{"compound": "HgTl3Bi", "space_group": "I4mm, No. 107", "method": "r2SCAN+rVV10, quasi-harmonic to first order, at constant pressure, with the electrons' part, if any", "heat capacity at constant pressure at 300 K by r2SCAN [J/(mol K)]": 134.0}
{"compound": "ZrNiAl-type LaPtSn", "method": "a learned potential, harmonic, on a structure that the potential relaxed and DFT didn't", "ratio of the lowest phonon gap's upper edge to its lower (1 if there is no gap) by a learned potential": 1, "zero-point energy by a learned potential [meV per atom]": 20.4, "vibrational entropy at 298 K by a learned potential [J/(mol K)]": 128.1}
{"compound": "ordered RbI0.75Br0.25", "space_group": "Pm-3m, No. 221", "method": "PET-OMAD-S (machine-learned potential)", "mean linear thermal expansion coefficient at 300 K [10⁻⁶/K]": 52.88, "mean Grüneisen parameter at 300 K": 1.942, "heat capacity at constant pressure at 300 K [J/(mol K)]": 54.12, "entropy at 298.15 K [J/(mol K)]": 118.58}
{"compound": "ordered Mg0.5Zn0.5O", "space_group": "P4/mmm, No. 123", "method": "GGA-PBE", "mean linear thermal expansion coefficient at 300 K [10⁻⁶/K]": 13.43, "mean Grüneisen parameter at 300 K": 1.868, "heat capacity at constant pressure at 300 K [J/(mol K)]": 41.96, "entropy at 298.15 K [J/(mol K)]": 39.42}
{"compound": "Zr5SiSb3", "space_group": "P63/mcm", "method": "PET-MAD corrected by r2SCAN, by thermodynamic integration", "melting point [K]": 2126, "heat of fusion by a potential corrected by DFT [kJ/mol]": 304.2, "change of volume on melting by a potential corrected by DFT [%]": 11.1}
{"compound": "NaYF4", "space_group": "P3, No. 143", "method": "PET-MAD corrected by r2SCAN, by thermodynamic integration", "melting point [K]": 988, "heat of fusion by a potential corrected by DFT [kJ/mol]": 57.0, "change of volume on melting by a potential corrected by DFT [%]": 16.7}
{"compound": "CaGaSnH", "space_group": "P3m1, No. 156", "method": "GGA-PBEsol", "entropy at 298.15 K [J/(mol K)]": 121.80}
{"compound": "tetragonal MoB", "method": "PET-OMAD-S (machine-learned potential)", "lowest optical phonon at the zone centre (negative if imaginary) [cm⁻¹]": 152.3, "mean linear thermal expansion coefficient at 300 K [10⁻⁶/K]": 6.694, "mean Grüneisen parameter at 300 K": 1.870, "heat capacity at constant pressure at 300 K [J/(mol K)]": 37.60, "entropy at 298.15 K [J/(mol K)]": 35.42, "lab value": "heat capacity 39.4 J/(mol K) (polycrystal, 298.16 K, drop calorimetry), standard entropy 25.3 J/(mol K) (tetragonal, 298 K)"}
{"compound": "LiHgP", "space_group": "F-43m, No. 216", "method": "GGA-PBEsol", "lowest optical phonon at the zone centre (negative if imaginary) [cm⁻¹]": 161.6, "mean linear thermal expansion coefficient at 300 K [10⁻⁶/K]": 17.93, "mean Grüneisen parameter at 300 K": 1.596, "heat capacity at constant pressure at 300 K [J/(mol K)]": 70.47, "entropy at 298.15 K [J/(mol K)]": 101.82}
{"compound": "NiF3", "space_group": "R-3, No. 148", "method": "harmonic phonons (r2SCAN+U, with PBE+U's Born charges)", "mean phonon frequency by r2SCAN+U [cm⁻¹]": 336, "top of the phonon spectrum by r2SCAN+U [cm⁻¹]": 669, "zero-point energy by r2SCAN+U [meV per atom]": 62.5, "harmonic heat capacity at 298 K by r2SCAN+U [J/(mol K)]": 78.8}
{"compound": "ErBeSi", "space_group": "P6_3/mmc, No. 194", "method": "PBEsol, quasi-harmonic to first order, at constant pressure, with the electrons' part, if any", "heat capacity at constant pressure at 300 K by PBEsol [J/(mol K)]": 63.3}
{"compound": "Rh2As", "space_group": "Fm-3m", "method": "PBEsol, quasi-harmonic to first order, at constant pressure, with the electrons' part, if any", "heat capacity at constant pressure at 300 K by PBEsol [J/(mol K)]": 71.4}
{"compound": "KTl", "space_group": "P-62m, No. 189", "method": "PBEsol, harmonic", "ratio of the lowest phonon gap's upper edge to its lower (1 if there is no gap) by PBEsol": 1, "zero-point energy by PBEsol [meV per atom]": 11.5, "vibrational entropy at 298 K by PBEsol [J/(mol K)]": 116.8, "harmonic heat capacity at 298 K by PBEsol [J/(mol K)]": 49.4}
{"compound": "NbAs2", "space_group": "C2/m, No. 12", "method": "a learned potential, quasi-harmonic to first order, at constant pressure, on a structure that the potential relaxed and DFT didn't", "heat capacity at constant pressure at 300 K by a learned potential [J/(mol K)]": 69.6}
{"compound": "Zr2Cu", "space_group": "I4/mcm", "method": "a learned potential, harmonic, at constant volume, on a structure that the potential relaxed and DFT didn't", "harmonic heat capacity at 298 K by a learned potential [J/(mol K)]": 71.7}
{"compound": "KLiTe", "space_group": "P4/nmm, No. 129", "method": "PET-OMAD-S (machine-learned potential)", "lowest optical phonon at the zone centre (negative if imaginary) [cm⁻¹]": 66.65, "mean linear thermal expansion coefficient at 300 K [10⁻⁶/K]": 34.63, "thermal expansion coefficient across the c axis at 300 K [10⁻⁶/K]": 21.62, "thermal expansion coefficient along the c axis at 300 K [10⁻⁶/K]": 60.66, "mean Grüneisen parameter at 300 K": 1.519, "heat capacity at constant pressure at 300 K [J/(mol K)]": 73.89}
{"compound": "cubic BAs", "space_group": "F-43m", "method": "PET-OMAD-S (machine-learned potential)", "mean linear thermal expansion coefficient at 300 K [10⁻⁶/K]": 3.966, "mean Grüneisen parameter at 300 K": 0.754, "heat capacity at constant pressure at 300 K [J/(mol K)]": 34.82, "entropy at 298.15 K [J/(mol K)]": 32.98, "lab value": "linear thermal expansion coefficient 3.85 10⁻⁶/K (zinc blende, 298 K, temperature-dependent X-ray diffraction), Grüneisen parameter 0.82 (295 K, from measured expansion), heat capacity 34.98 J/(mol K) (300 K, handbook value), standard entropy 31.5 J/(mol K) (298 K)"}
{"compound": "Hf2Zr3Ir3N", "space_group": "P63/mcm", "method": "PBEsol, quasi-harmonic to first order, at constant pressure, with the electrons' part, if any", "heat capacity at constant pressure at 300 K by PBEsol [J/(mol K)]": 217.8}
{"compound": "LiCo(CO3)2", "space_group": "P-31c, No. 163", "method": "PBEsol, quasi-harmonic to first order, at constant pressure", "heat capacity at constant pressure at 300 K by PBEsol [J/(mol K)]": 152}
{"compound": "LuScNi2B8", "space_group": "Amm2, No. 38", "method": "PET-OMat, quasi-harmonic to first order, at constant pressure, on a structure that the potential relaxed and DFT didn't", "heat capacity at constant pressure at 300 K by a learned potential [J/(mol K)]": 204}
{"compound": "KGaH2", "space_group": "Cmcm, No. 63", "method": "PBEsol, harmonic", "vibrational entropy at 298 K by PBEsol [J/(mol K)]": 94.4, "lowest phonon among the waves that double the cell (negative if imaginary) by PBEsol [cm⁻¹]": 32, "highest phonon at Γ without the LO shift by PBEsol [cm⁻¹]": 1606, "mean phonon frequency by PBEsol [cm⁻¹]": 523, "zero-point energy by PBEsol [meV per atom]": 97.3, "ratio of the lowest phonon gap's upper edge to its lower (1 if there is no gap) by PBEsol": 1.15}
{"compound": "Cs2PoBr6", "space_group": "Fm-3m, No. 225", "system": "element: Cs", "method": "PBEsol, harmonic", "ratio of the lowest phonon gap's upper edge to its lower (1 if there is no gap) by PBEsol": 1.22, "zero-point energy by PBEsol [meV per atom]": 13.9, "vibrational entropy at 298 K by PBEsol [J/(mol K)]": 506.7, "harmonic heat capacity at 298 K by PBEsol [J/(mol K)]": 220.5, "mean frequency of Cs's vibrations by PBEsol [cm⁻¹]": 38, "root-mean-square displacement of Cs along one axis at 298 K by PBEsol [Å]": 0.228}
{"compound": "rock-salt YN", "space_group": "Fm-3m, No. 225", "method": "GGA-PBEsol", "mean linear thermal expansion coefficient at 300 K [10⁻⁶/K]": 8.238, "mean Grüneisen parameter at 300 K": 1.754, "heat capacity at constant pressure at 300 K [J/(mol K)]": 42.10, "entropy at 298.15 K [J/(mol K)]": 42.08, "lab value": "heat capacity 39.3 J/(mol K) (298 K), standard entropy 37.67 J/(mol K) (298 K)"}
{"compound": "LaRh6Si4", "space_group": "P-6m2, No. 187", "method": "r2SCAN, harmonic, at constant volume", "harmonic heat capacity at 298 K by r2SCAN [J/(mol K)]": 248}